1. Cs2Na3LiAs2 in Pm, no. 6, substitutional K impurity at the Na site (next to 3 As, 1 Li and 2 Na), substituted fraction x = 1/12: HSE06 hybrid DFT theoretical largest gap near E_F 0.875 eV, theoretical energy gap between occupied and unoccupied states 0.875 eV
2. KBr(100) [Fm-3m]/GaN(110) [F-43m] stack: r²SCAN+rVV10 with HSE06 band edges barrier height for holes going from KBr to GaN -1.53 eV, barrier height for electrons going from GaN to KBr 0.983 eV
3. Li2CeUS4 in P2/m, no. 10: r2SCAN meta-GGA N(E_F) with SOC 0.11 per eV per atom
4. magnesium sulfide (MgS) in R3m, no. 160, Li interstitial, under the most favorable growth conditions for the defect: r²SCAN with HSE06 band edges formation energy at the VBM for charge state +1 -2.79 eV, formation energy at the VBM for charge state 0 1.64 eV
5. BaAuTe2 in I-42d, no. 122: r²SCAN+rVV10 V/N 32.6 Å3/atom
6. potassium pyruvate (C3H3KO3) in P21/c, no. 14: HSE06 hybrid DFT theoretical energy band gap 4.18 eV
7. CdSnSbAs in I212121, no. 24, temp. 600 K: r²SCAN+rVV10 100 × F_cubic/F_harmonic at classical thermal displacements 28, four-phonon percentage of the total scattering rate of heat-carrying phonons 31, tunnelling contribution as a percentage of thermal conductivity 6
8. CuBi2 in C2/m, no. 12: r²SCAN+rVV10 reflectivity for light of wavelength 450 nm 68 %, reflectivity for light of wavelength 550 nm 69 %, reflectivity for light of wavelength 633 nm 68 %, reflectivity for light of wavelength 650 nm 69 %
9. C16H20O2S in P-1, no. 2: r²SCAN+rVV10 shifted to the HSE06 gap refractive index in the long-wavelength limit 1.72, optical permittivity ε_opt 2.97, 589 nm refractive index 1.75, optical birefringence (λ → ∞) 0.236, birefringence value (Δn) at λ = 589 nm 0.265, Abbe value 33
10. Cu2GaAsSe4 in I-42m, no. 121: r2SCAN meta-GGA valence-band separation E_v1 − E_v2 0.70 eV
11. TmRu2 in P63/mmc, no. 194: r2SCAN meta-GGA (remark: metallic, and in good metals electrons carry most of the heat) B/G ratio 4.26, longitudinal speed of sound 4.52 km/s, shear wave velocity 1.91 km/s, average acoustic velocity 2.16 km/s, Debye temperature 250 K, minimum phonon thermal conductivity 0.70 W/(m·K)
12. FeNi6Ag in P4/mmm, no. 123: r2SCAN meta-GGA magnetization M 0.87 Bohr magnetons per atom
13. Zn2Ru5Te12 in Pmn21, no. 31: r²SCAN+rVV10 D_calc 7.95 g/cm3, E_compound − E_competing phases 46 meV atom⁻¹, atomisation energy per atom 3.91 eV atom⁻¹
14. La3Ir0.875Ta0.125O7 in Cmcm, no. 63, statistically disordered mixed crystal: r2SCAN meta-GGA V/N 14.6 Å3/atom
15. Nd2O2S(0001) [P-3m1] covered by SrNb4O6(001) [P4/mmm]: r²SCAN+rVV10 (remark: this method failed a lab check: work of separation) work of separation 0.999 J m-2
16. Li4Ba3Sn8 in C2/m, no. 12: r2SCAN meta-GGA mean Bader effective charge Q_B of Li 0.85 e, mean Bader effective charge Q_B of Ba 1.26 e, mean Bader effective charge Q_B of Sn -0.90 e
17. Sc8NiZn2 in C2/m, no. 12: r2SCAN meta-GGA per-atom electron population of the occupied Sc(3d) states 2.0, scandium 3d band centre (filled states only, Fermi level at zero) -1.37 eV, per-atom electron population of the occupied Ni(3d) states 8.8, nickel 3d band centre (filled states only, Fermi level at zero) -2.46 eV, per-atom electron population of the occupied Zn(3d) states 9.9, zinc 3d band centre (filled states only, Fermi level at zero) -7.39 eV
18. Sc2V2O7 in P-1, no. 2: r²SCAN+U magnetization M 0.18 Bohr magnetons per atom
19. RaMgPH in P3m1, no. 156: PET-MAD-S 1.6 (machine-learned potential) V/N 23.6 Å3/atom
20. Sc2Pd2Ge in C2/c, no. 15: r2SCAN meta-GGA absorption cross section per unit volume of a small sphere in water from 400 to 700 nm 17 μm²/μm³, absorption cross section per unit volume of a small sphere in water from 700 to 1350 nm 4.8 μm²/μm³
21. MgPt9Au4 in Cmmm, no spin: r2SCAN meta-GGA theoretical energy band gap 0.00 eV
22. Ru2GaB in Cmcm, no. 63: r2SCAN meta-GGA Ru-4d N(E_F) per eV per Ru atom 0.52, Ga-4s N(E_F) per eV per Ga atom 0.008, Ga-4p N(E_F) per eV per Ga atom 0.075, B-2p N(E_F) per eV per B atom 0.071
23. Zr3Ag2B4 in R-3m, (0001) surface: r2SCAN meta-GGA surface energy 0.79 J m-2
24. Hf2TiS2Se4 in C2/m, no. 12, 2D sheet, 1L: rVV10 energy of cleavage 0.39 J m-2
25. SrCuTeO6 in P312: r2SCAN meta-GGA spacing between the uppermost valence band and the next one of like spin 0.45 eV
26. RbBiBr4 in C2/c, no. 15: r²SCAN+rVV10 mean Bader effective charge Q_B of Rb 0.86 e, mean Bader effective charge Q_B of Bi 1.52 e, mean Bader effective charge Q_B of Br -0.60 e
27. CuMg2AlSe4 in I-42m, no. 121, Al vacancy: r²SCAN with HSE06 band edges no. of unpaired electrons for defect charge +2 1, no. of unpaired electrons for defect charge +1 0.00, no. of unpaired electrons for defect charge 0 3, no. of unpaired electrons for defect charge -1 2, no. of unpaired electrons for defect charge -2 1, no. of unpaired electrons for defect charge -3 0.00
28. BaBi4O9 in Cmc21, no. 36: r2SCAN meta-GGA V/N 15.8 Å3/atom
29. SnCl3 in C2/m, no. 12: HSE06+D3 frequency of the lowest Γ-point optical mode (negative values denote imaginary frequencies) 16.35 1/cm
30. PtAsSe4 in C2/m, no. 12: r²SCAN+rVV10 theoretical band gap of the monolayer 0.00 eV
31. Lu2Si2O7 in C2/m: mBEEF V/N 12.6 Å3/atom [observed: volume 12.51 Å³/atom (293 K, diffraction)]
32. In2Ga2PAs3 in F-43m, no. 216: PET-OMAD-S (machine-learned potential) formation energy per atom -0.23 eV atom⁻¹